Simulation summary

* Ru2CaC2 in Fddd: r2SCAN meta-GGA volume 13.4 Å^3/atom
* Mg5SSe4 in I4/mmm, under biaxial strain of -1.5% in the (001) plane: BLYP volume 20.9 Å^3/atom
* W2Rb2O7 in C2/c: r2SCAN meta-GGA volume 19.7 Å^3/atom
* Hg2Cu4SiGeS4Se4 in P1, P = 8 GPa: DFT (PBEsol) volume 18.4 Å^3/atom
* Ga3Y2Si2 in C2/m: r2SCAN meta-GGA volume 19.2 Å^3/atom
* Pt4SSe6Te in P3m1: rVV10 volume 22.0 Å^3/atom
* CoRuO5B in P2_1/c: r2SCAN+U volume 9.4 Å^3/atom
* BiAs3Se6 in P2_1/m, under biaxial strain of +0.75% in the (001) plane: HSE06 hybrid DFT volume 26.9 Å^3/atom
* FeCo2Li3O6 in C2/m: r2SCAN+U volume 8.1 Å^3/atom
* Fe4La7C9 in C2/m: r2SCAN meta-GGA volume 17.1 Å^3/atom
* Rh2NpGe2 in I4/mmm: MACE-MPA-0 (machine-learned potential) volume 17.8 Å^3/atom
* InAg6Mg2 in P4_2/mnm: r2SCAN meta-GGA volume 18.0 Å^3/atom
* CuCo2Ca2O5 in Amm2, under biaxial strain of -1% in the (001) plane: DFT (PBEsol) (remark: doubtful) volume 11.2 Å^3/atom
* Pt0.75Rh0.25 in Fm-3m, random alloy: r2SCAN meta-GGA volume 14.9 Å^3/atom
* GaZn2Eu3 in P4/mmm: r2SCAN meta-GGA volume 26.0 Å^3/atom
* Ti4O5 in I4/m: GFN1-xTB (tight binding) volume 10.0 Å^3/atom
* Ta2NaCsO6 in Fm-3m: r2SCAN meta-GGA volume 13.2 Å^3/atom
* Al5GaN5Sb in P3m1: rev-vdW-DF2 volume 13.3 Å^3/atom
* InHg2AgSe4 in C2: r2SCAN meta-GGA volume 28.9 Å^3/atom
* CsC2N2I3 in Pmmn: r2SCAN+rVV10 volume 30.3 Å^3/atom
* NbSeSH in R3m, SL with (m, n) = (1, 1): rVV10 volume 16.4 Å^3/atom
* hexagonal perovskite NiBaO3: HSE06 hybrid DFT volume 13.2 Å^3/atom [observed: volume 13.20 Å³/atom (diffraction)]
* ScInN2 in P3m1: DFT-LDA volume 14.5 Å^3/atom
* antiperovskite InLa3N in Pm-3m: r2SCAN+rVV10 volume 26.8 Å^3/atom [observed: volume 26.96 Å³/atom (diffraction)]